First-principles data

compound	space group	system	theory	cell volume per atom [Å3/atom]	experimental value
delta-WN	P-6m2	-	r2SCAN	10.2	volume = 10.23 Å³/atom (diffraction)
zirconium germanide Zr2Ge3	Immm	no spin	r2SCAN	18.6	-
nickel bismuth telluride Ni3Bi2Te2	C2/m	-	r²SCAN+rVV10	22.0	-
intermetallic Li5Ba3Cd2	P4/mbm	-	r2SCAN	33.5	-
Eu3 Hg1 S1 Te3	R3m	+2% biaxial strain in the (11-20) plane	r2SCAN	32.0	-
FrOH·H2O	Cmc21	-	r2SCAN	13.9	-
calcium gallium germanide CaGa2Ge2	P-3m1	-	r2SCAN	21.6	-
lanthanum arsenide LaAs2	P21/c	-	HSE06	25.1	LaAs2 (Cc): volume = 24.90 Å³/atom (295 K, diffraction)
molybdenum platinum copper nitride Mo3PtCuN	P213	-	r2SCAN	12.9	-
intermetallic PtAg3	Pm-3m	-	PET-OMAD-S (machine-learned potential)	16.1	-
GaScB6N8	Pmm2	at 1 GPa	r²SCAN+rVV10	9.6	-
ZrOF2	Pca21	-	r²SCAN+rVV10	12.2	-
tantalum sulfide Ta3S4	C2/m	-	r2SCAN	17.4	-
As1 C1 Ti2	P63/mmc	-	PBEsol	12.9	-
TiRu2Si	Fm-3m	-	PBEsol	13.1	-
LaMg2PtAu	I4mm	-	r2SCAN	22.0	-